Computed values

When Ru2PtAl3 (No. 65) (at 1.5 GPa) is calculated with r2SCAN (remark: without LO-TO splitting), the highest optical phonon frequency at Γ is 357 cm⁻¹. We ran r2SCAN on distorted-rutile NbO2 (No. 88) (on the r2SCAN+D4 structure) and found that its ε∞ is 9.83. When NbO2 (I41/a) is measured, the electronic permittivity is 7.4 (low-temperature tetragonal, along c, 298 K, IR reflectance oscillator fit). When Tl2Cu2HfS4 (No. 12) is calculated with r2SCAN shifted to the HSE06 gap, the RI at 589 nm (4° from the c axis) is 3.30, the refractive index nb at 589 nm is 3.39 and the refractive index at 589 nm nearly normal to the bc plane is 3.56. When Al4CO4 (No. 36) is calculated with the RPA on formation and cohesion (on r2SCAN's orbitals), the RPA atomization energy per atom is 5.91 eV per atom and the compound formation energy from RPA total energies is -2.59 eV per atom. Experimentally, it has a formation enthalpy of -2303 kJ/mol (powder, 298.15 K, vapour pressure measurements). We ran r2SCAN on CoRuIr4 (Cmc21) and found that its average atomic basin volume of cobalt from Bader analysis is 9.6 Å^3, its average atomic basin volume of ruthenium from Bader analysis is 13.0 Å^3 and its average atomic basin volume of iridium from Bader analysis is 14.8 Å^3. When Sc3AgAu (No. 63) is calculated with r2SCAN, the elastic stiffness constant C44 is 49.1 GPa, the elastic stiffness constant C55 is 33.0 GPa and the elastic stiffness constant C66 is 48.9 GPa. When PbLa3VO8 (No. 63) is calculated with r2SCAN, the occupation n_4f per La atom is 0.2, the occupied La 4f band centre relative to the VBM is -1.17 eV, the occupation n_3d per V atom is 3.0, the occupied V 3d band centre relative to the VBM is -3.85 eV, the occupation n_2p per O atom is 4.8 and the occupied O 2p band centre relative to the VBM is -2.05 eV. When Bi8S3 (R-3m) is calculated with r2SCAN+rVV10, the small-sphere absorption in water over the 400–700 nm range is 7.8 μm²/μm³ and the small-sphere absorption in water over the 700–1350 nm range is 3.8 μm²/μm³. We ran r2SCANh on wurtzite-derived Zn3WN4 and found that its formation energy from the elements is -0.42 eV per atom. We ran r2SCAN+rVV10 on CaAl2I8 (No. 12) and found that its dNN(Al–I) is 2.50 Å and its dNN(Ca–I) is 3.11 Å. We ran rigid-ion Morse (force field) on cubic perovskite SrSiO3 (-1.5% uniaxial strain along [110]) and found that its cell volume per atom is 10.4 Å3/atom. Measurements on unstrained SrSiO3 (C2/c) find a volume of 14.87 Å³/atom (293 K, diffraction). We ran r2SCAN on Rh8Ga (I4/mmm) (remark: doubtful) and found that its mean density of states in a window of roughly ±0.2 eV centred on EF is 1.503 states/eV per atom.